Calculated properties

Calculations on Hf$_3$CeN$_4$ (R-3m) with DFT-PBEsol yield a resistivity at 300 K of 13.2 μΩ cm.
With G0W0 with spin-orbit coupling, we obtain for Hg$_2$LiCsS$_3$ (Pmm2) a calculated band gap of 2.07 eV.
Calculations on PtNiY (P6$_3$/mmc) with DFT (r2SCAN) yield a bulk modulus of 124 GPa.
With rVV10, we obtain for a 2D form of 1T-HfSe$_2$ (1 layer) a cleavage energy of 0.38 J/m².
With PBE+U, we obtain for Sr2CrRuO6 (R-3) a density of 5.83 g/cm³.
With DFT-PBE, we obtain for L12 Pt3Ag (Pm-3m) a lowest optical phonon at the zone centre (negative if imaginary) of 116.6 cm⁻¹.
With DFT-PBE, we obtain for ZnMg$_5$O$_6$ (C2/m) (+1.5% biaxial strain in the (010) plane, other dimensions held) (remark: doubtful) a hole mass (harmonic mean over directions) of 1.536 m_e.
Calculations on rhombohedral FeBiO$_3$ with AM05 yield a largest spin moment on one atom of 3.397 μB. In experiments on it, the ordered moment is 3.9 μB (for Fe, give or take 0.2, including the spin that spreads onto neighbouring oxygen, at 5 K, by inelastic neutron scattering, on a single crystal).
With DFT (r2SCAN), we obtain for AlNb$_2$C MAX phase (-4.5% biaxial strain in the (10-10) plane) a volume of 13.7 Å³ per atom.
With RPBE, we obtain for pyrite-type SiP$_2$ (Pa-3) a calculated band gap of 0.00 eV. As measured, SiP2 (Pnma) has an optical gap of 2.06 eV (5.5 K, A-exciton photoluminescence).
With DFT (r2SCAN), we obtain for InBiAg$_2$S$_4$ (P2/m) a density of 6.57 g/cm³, an energy above competing phases of 40 meV/atom, a cohesive energy of 3.19 eV/atom and a states at Fermi level of 0.06 per eV per atom.
Calculations on Ir2BeSi (Fm-3m) with DFT (r2SCAN) yield a calculated band gap of 0.00 eV.